DFT results

r2SCAN run on TlIn(SeO4)2 (No. 150) finished: atomic volume = 16 Å³ per atom
PBE run on Rb2WSe4 (C2/m) finished: atomic volume = 41 Å³ per atom
rigid-ion Morse (force field) run on MgZnO2 (P-4m2) finished: atomic volume = 12 Å³ per atom
vdW-DF3-opt2 run on Pm2GeBr2 (No. 166) finished: atomic volume = 30 Å³ per atom
r2SCAN run on fcc Cu, -0.8% strain applied along the [110] axis finished: atomic volume = 11 Å³ per atom; vs experiment: unstrained Cu (Fm-3m): volume 11.50 Å³/atom (diffraction)
r²SCAN0 run on Rb2TlYF6 (No. 225) finished: atomic volume = 22 Å³ per atom
r²SCAN+rVV10 run on In2HfI6 (P21/c) finished: atomic volume = 39 Å³ per atom
PET-OMat-S (machine-learned potential) run on Ba3ZrTi2O9 (No. 25), -1.6% strain applied along the [010] axis finished: atomic volume = 14 Å³ per atom